Simulation summary

SrBiFeTiO6 (space group Pc) | r2SCAN+U | V/N: 12.3 Å3/atom
InCr5Se8 (space group C2/m, no. 12) | r²SCAN | V/N: 21.6 Å3/atom
Ba5La (space group P4/mmm, no. 123) | PET-MAD-S 1.6 (machine-learned potential) | V/N: 56.4 Å3/atom
Nb2O5 (niobium(V) oxide) (space group C2/m, no. 12) | PBEsol | V/N: 17.7 Å3/atom; vs experiment: volume 14.64 Å³/atom (diffraction)
Ti6RhNi (space group Pm-3, no. 200) | r2SCAN+rVV10 | V/N: 15.1 Å3/atom
CrFeCo2 (space group P4/mmm, no. 123) | r²SCAN | V/N: 11.4 Å3/atom
Hg3CdBr8 (space group R-3m, no. 166) | r2SCAN+rVV10 | V/N: 29.3 Å3/atom
Mg3VO4 (space group I4132) | r2SCAN+U | V/N: 9.5 Å3/atom
AgRhF6 (space group P-1, no. 2) | r²SCAN | V/N: 13.4 Å3/atom
GeTeCl (space group P-1, no. 2) | r2SCAN+rVV10 | V/N: 28.5 Å3/atom
Fe4Ni7Ir (space group P-1, no. 2) | r²SCAN | V/N: 11.4 Å3/atom
ZnSiN2 (space group I-42d), at 1.5 GPa | PBEsol | V/N: 10.2 Å3/atom
ScMnSi (space group P4/nmm, no. 129) | r²SCAN | V/N: 16.7 Å3/atom
Ga2SiSe (space group I-42d, no. 122), -0.5% (100) biaxial strain | LDA | V/N: 22.5 Å3/atom
Nb2Mo2C3 (space group C2/m, no. 12) | PBEsol | V/N: 11.8 Å3/atom
scheelite-type CaMoO4 (space group I41/a), no spin | r²SCAN | V/N: 12.9 Å3/atom; vs experiment: CaMoO4 (I41/a): volume 12.98 Å³/atom (diffraction)